[r²SCAN with spin–orbit coupling] tetragonal rubidium manganese bromide Rb3MnBr5 [#140]: magnetic anisotropy energy density = -0.036 MJ/m³, magneto-crystalline anisotropy energy E_MCA = -0.069 meV per magnetic atom
[r²SCAN+rVV10 with HSE06 band edges] tetragonal ordered KMgAs0.5P0.5 [#99], O incorporated on the P sublattice (O(P)), in the growth that favours it most: formation energy for EF in the middle of the band gap = 1.80 eV
[r²SCAN+rVV10] orthorhombic K2CdI2Br2 [#40]: ΔE(VB1–VB2) = 0.00 eV
[LDA] cubic Fe5Al3 intermetallic [#229]: near-Fermi-level density of states (DOS, window half-width ≈ 0.2 eV) = 0.950 states/eV per atom, spin polarization around the Fermi energy = -38.02 %, largest local spin magnetic moment μ_spin = 2.002 Bohr magnetons
[r²SCAN+rVV10] amorphous 46B2O3–29.2SiO2–24.8BaO (mol%) (remark: a learned potential made the glass): specific heat capacity in the harmonic approximation at 100 K = 0.251 J/g·K, specific heat capacity in the harmonic approximation at 150 K = 0.354 J/g·K, specific heat capacity in the harmonic approximation at 200 K = 0.444 J/g·K, specific heat capacity in the harmonic approximation at 250 K = 0.524 J/g·K, specific heat capacity in the harmonic approximation at 300 K = 0.593 J/g·K, specific heat capacity in the harmonic approximation at 400 K = 0.705 J/g·K
[r²SCAN with spin–orbit coupling] monoclinic lanthanum magnesium tin oxide La2MgSnO6 [#14], holes: Seebeck coefficient (1e+18 cm⁻³ doping, 900 K) = 820 μV/K, Seebeck coefficient (1e+19 cm⁻³ doping, 900 K) = 622 μV/K, Seebeck coefficient (1e+20 cm⁻³ doping, 900 K) = 425 μV/K, Seebeck coefficient (1e+21 cm⁻³ doping, 900 K) = 238 μV/K
[LDA] trigonal Fe2Ga3 intermetallic [#164]: orbital contribution to the magnetic moment of the most magnetic element = 0.064 Bohr magnetons, polycrystalline Poisson's ratio ν (Hill average) = 0.291, speed of sound (longitudinal, polycrystalline) = 5.223 km/s, transverse acoustic velocity vT in polycrystalline form = 2.836 km/s, Debye temperature from elastic wave velocities = 395.3 K
[r2SCAN] orthorhombic neodymium copper oxide Nd2CuO4 [#64] (remark: without LO-TO splitting): highest optical phonon frequency at Γ = 689 cm^-1; vs lab value: Nd2CuO4 (tetragonal T' structure, I4/mmm): highest zone-centre phonon 511 cm⁻¹ (single crystal, infrared reflectivity)